{"formula": "rocksalt strontium sulphide (SrS)", "xc": "GGA-PBEsol", "average linear thermal expansion coefficient at 300 K [ppm/K]": 13.32, "mode-averaged Grüneisen parameter at T = 300 K": 1.443, "heat capacity at 300 K under constant pressure [J/(mol K)]": 48.08, "entropy S at T = 298.15 K [J/(mol K)]": 67.74, "measured": "linear thermal expansion coefficient 14 10⁻⁶/K (rock salt, 298 K), heat capacity 48.7 J/(mol K) (298 K), standard entropy 16.3 cal/(mol K) (298.15 K, low-temperature calorimetry)"}
{"formula": "ordered In0.5Ga0.5N", "sg": "R-3m, rhombohedral", "xc": "GGA-PBEsol", "entropy S at T = 298.15 K [J/(mol K)]": 44.88}
{"formula": "B2 IrAl", "sg": "Pm-3m, cubic", "xc": "GGA-PBEsol", "average linear thermal expansion coefficient at 300 K [ppm/K]": 7.703, "mode-averaged Grüneisen parameter at T = 300 K": 2.071, "heat capacity at 300 K under constant pressure [J/(mol K)]": 45.44, "entropy S at T = 298.15 K [J/(mol K)]": 54.48}
{"formula": "LiBeN", "sg": "R3m, rhombohedral", "xc": "PBEsol, harmonic, at constant volume", "harmonic lattice specific heat at 298 K computed with the PBEsol functional [J/(mol K)]": 43.2}
{"formula": "K4H3F", "sg": "Pm-3m, cubic", "xc": "GGA-PBEsol", "remark": "doubtful", "average linear thermal expansion coefficient at 300 K [ppm/K]": 37.99, "mode-averaged Grüneisen parameter at T = 300 K": 1.375, "heat capacity at 300 K under constant pressure [J/(mol K)]": 164.16, "entropy S at T = 298.15 K [J/(mol K)]": 218.64}
{"formula": "B1 scandium antimonide (ScSb)", "xc": "GGA-PBEsol", "average linear thermal expansion coefficient at 300 K [ppm/K]": 11.02, "mode-averaged Grüneisen parameter at T = 300 K": 1.474, "heat capacity at 300 K under constant pressure [J/(mol K)]": 48.38, "entropy S at T = 298.15 K [J/(mol K)]": 71.24}
{"formula": "KCl (potassium chloride)", "case": "at a pressure of 2 GPa", "xc": "GGA-PBEsol", "average linear thermal expansion coefficient at 300 K [ppm/K]": 23.74, "mode-averaged Grüneisen parameter at T = 300 K": 1.405, "heat capacity at 300 K under constant pressure [J/(mol K)]": 49.52, "entropy S at T = 298.15 K [J/(mol K)]": 76.66, "measured": "KCl (Fm-3m) at ambient pressure: Grüneisen parameter 1.54 (298 K, from expansion), heat capacity 51.3 J/(mol K) (298 K), standard entropy 82.55 J/(mol K) (298 K); KCl (sylvite, Fm-3m) at ambient pressure: linear thermal expansion coefficient 36 10⁻⁶/K"}
{"formula": "layered LiCoO2", "sg": "R-3m", "case": "element: Li", "xc": "PBEsol, harmonic", "top-to-bottom frequency ratio of the lowest-lying gap in the PBEsol phonon spectrum (1 when there is no gap)": 1, "zero-point vibrational energy calculated with PBEsol [meV/atom]": 76.3, "PBEsol vibrational entropy S_vib at 298 K [J/(mol K)]": 54.0, "harmonic lattice specific heat at 298 K computed with the PBEsol functional [J/(mol K)]": 72.0, "PBEsol lithium phonon band center [1/cm]": 339, "DFT-PBEsol per-axis ⟨u²⟩^(1/2) of Li at T = 298 K [Å]": 0.111, "measured": "standard entropy 52.44 J/(mol K) (298.15 K, adiabatic calorimetry), heat capacity 71.56 J/(mol K) (298.15 K, adiabatic calorimetry)"}
{"formula": "CsCl-type MgRh", "sg": "Pm-3m", "xc": "PET-OMAD-S (machine-learned potential)", "average linear thermal expansion coefficient at 300 K [ppm/K]": 12.56, "mode-averaged Grüneisen parameter at T = 300 K": 1.776, "heat capacity at 300 K under constant pressure [J/(mol K)]": 46.36, "entropy S at T = 298.15 K [J/(mol K)]": 58.06}
{"formula": "RhBe3", "sg": "P63/mmc, hexagonal", "case": "temperature: 300", "xc": "self-consistent phonons (a learned potential corrected by PBEsol, on DFT's structure as the potential relaxed it when warm)", "SCPH phonon entropy at 300 K using a machine-learned potential corrected to PBEsol [J/(mol K)]": 68.0}
{"formula": "PbGe3O8", "sg": "Immm, orthorhombic", "xc": "PET-OMAD-S (machine-learned potential)", "average linear thermal expansion coefficient at 300 K [ppm/K]": 8.667, "mode-averaged Grüneisen parameter at T = 300 K": 1.621, "heat capacity at 300 K under constant pressure [J/(mol K)]": 225.0, "entropy S at T = 298.15 K [J/(mol K)]": 214.4}
{"formula": "Hf6RuBi2", "sg": "P-62m", "case": "element: Ru, at: L", "xc": "a learned potential, harmonic, on a structure that the potential relaxed and DFT didn't", "first phononic band gap edge ratio from a machine-learned interatomic potential (upper/lower, 1 when there is no gap)": 1.08, "MLIP zero-point energy E_ZPE [meV/atom]": 20.5, "S_vib (298 K, MLIP) [J/(mol K)]": 386.1, "lowest phonon at L (negative if imaginary) by a learned potential [cm⁻¹]": 39, "ruthenium phonon band centre from a machine-learned interatomic potential [1/cm]": 137, "one-dimensional root-mean-square displacement of ruthenium at 298 K (MLIP) [Å]": 0.094}
{"formula": "La2Bi", "sg": "I4/mmm, tetragonal", "xc": "GGA-PBEsol", "lowest Γ-point phonon frequency excluding acoustic modes (imaginary reported as negative) [1/cm]": 50.34, "average linear thermal expansion coefficient at 300 K [ppm/K]": 11.18, "mode-averaged Grüneisen parameter at T = 300 K": 1.363, "heat capacity at 300 K under constant pressure [J/(mol K)]": 77.49, "entropy S at T = 298.15 K [J/(mol K)]": 153.45}
{"formula": "Zn2InGaO5", "sg": "P63/mmc, hexagonal", "xc": "self-consistent phonons (a learned potential corrected by r²SCAN, on DFT's structure as the potential relaxed it when warm)", "lowest temperature of dynamical stability from SCPH with an r2SCAN-corrected MLIP [K]": 0.0, "static frequency of the softest cell-doubling mode at 300 K (SCPH, r2SCAN-corrected potential) [1/cm]": 97, "static frequency of the lowest Γ-point optical phonon at 300 K from SCPH with an r2SCAN-corrected potential [1/cm]": 38, "SCPH lowest static phonon frequency of the superlattice at 300 K with an interatomic potential corrected to the r2SCAN level [1/cm]": 38, "vibrational entropy at 300 K from SCPH with an r2SCAN-corrected machine-learning potential [J/(mol K)]": 180.0, "vibrational free energy at 300 K from SCPH with an r2SCAN-corrected potential [meV/atom]": 35.1}
{"formula": "LaYAg2Te4", "sg": "P-3m1, trigonal", "case": "element: Ag", "xc": "PBEsol, harmonic", "top-to-bottom frequency ratio of the lowest-lying gap in the PBEsol phonon spectrum (1 when there is no gap)": 1, "zero-point vibrational energy calculated with PBEsol [meV/atom]": 17.2, "PBEsol vibrational entropy S_vib at 298 K [J/(mol K)]": 379.2, "PBEsol silver phonon band center [1/cm]": 61, "Ag-sublattice mean force constant with the PBEsol functional [N/m]": 26, "DFT-PBEsol per-axis ⟨u²⟩^(1/2) of Ag at T = 0 K [Å]": 0.0529}
{"formula": "rock-salt LiCl", "sg": "Fm-3m", "xc": "GGA-PBEsol", "average linear thermal expansion coefficient at 300 K [ppm/K]": 40.79, "mode-averaged Grüneisen parameter at T = 300 K": 1.847, "heat capacity at 300 K under constant pressure [J/(mol K)]": 48.96, "entropy S at T = 298.15 K [J/(mol K)]": 57.46, "measured": "linear thermal expansion coefficient 43.8 10⁻⁶/K (293 K), Grüneisen parameter 1.809 (rock salt, 295 K), heat capacity 12 cal/(mol K) (298 K), standard entropy 59.33 J/(mol K) (298.15 K)"}
{"formula": "ZrTiN2", "sg": "R-3m", "xc": "PET-OMAD-S (machine-learned potential)", "lowest Γ-point phonon frequency excluding acoustic modes (imaginary reported as negative) [1/cm]": 186.9, "average linear thermal expansion coefficient at 300 K [ppm/K]": 7.686, "linear thermal expansion coefficient perpendicular to the c axis at 300 K [ppm/K]": 8.093, "linear thermal expansion coefficient parallel to the c axis at 300 K [ppm/K]": 6.873, "mode-averaged Grüneisen parameter at T = 300 K": 1.837, "heat capacity at 300 K under constant pressure [J/(mol K)]": 78.24}
{"formula": "α-aluminium hydride (AlH3)", "xc": "GGA-PBEsol", "entropy S at T = 298.15 K [J/(mol K)]": 31.020, "measured": "standard entropy 30 J/(mol K) (hexagonal, 298.15 K)"}
{"formula": "niobium tin carbide MAX phase (Nb2SnC)", "xc": "PET-OMAD, quasi-harmonic to first order, at constant pressure (on a structure that the potential relaxed and DFT didn't)", "Cp at 300 K (MLIP) [J/(mol K)]": 85.2}
{"formula": "antifluorite magnesium plumbide (Mg2Pb)", "xc": "GGA-PBEsol", "average linear thermal expansion coefficient at 300 K [ppm/K]": 19.29, "mode-averaged Grüneisen parameter at T = 300 K": 1.500, "heat capacity at 300 K under constant pressure [J/(mol K)]": 73.50, "entropy S at T = 298.15 K [J/(mol K)]": 114.18, "measured": "linear thermal expansion coefficient 21.5 10⁻⁶/K (298 K), heat capacity 72.43 J/(mol K) (300 K), standard entropy 119.3 J/(mol K) (298 K)"}
{"formula": "SrHf2O4F2", "sg": "C2/c, monoclinic", "xc": "r²SCAN+rVV10, harmonic, at constant volume", "constant-volume heat capacity at 298 K (r2SCAN, harmonic approximation) [J/(mol K)]": 178.2}
{"formula": "HgSn7", "sg": "P6/mmm, hexagonal", "xc": "r²SCAN, harmonic, at constant volume", "constant-volume heat capacity at 298 K (r2SCAN, harmonic approximation) [J/(mol K)]": 196.8}
{"formula": "CaHo3C", "sg": "Pm-3m, cubic", "xc": "PET-OMat, quasi-harmonic to first order, at constant pressure (on a structure that the potential relaxed and DFT didn't)", "Cp at 300 K (MLIP) [J/(mol K)]": 123.5}
{"formula": "geikielite (magnesium metatitanate) (MgTiO3)", "case": "at a pressure of 2.5 GPa", "xc": "GGA-PBEsol", "lowest Γ-point phonon frequency excluding acoustic modes (imaginary reported as negative) [1/cm]": 227.4, "average linear thermal expansion coefficient at 300 K [ppm/K]": 7.312, "mode-averaged Grüneisen parameter at T = 300 K": 1.337, "heat capacity at 300 K under constant pressure [J/(mol K)]": 91.80, "entropy S at T = 298.15 K [J/(mol K)]": 73.35, "measured": "MgTiO3 (R-3) at ambient pressure: linear thermal expansion coefficient 9.2 10⁻⁶/K (313 to 673 K, commercial dielectric ceramic grade), heat capacity 91.5 J/(mol K) (298 K), standard entropy 74.65 J/(mol K) (298.15 K, adiabatic calorimetry)"}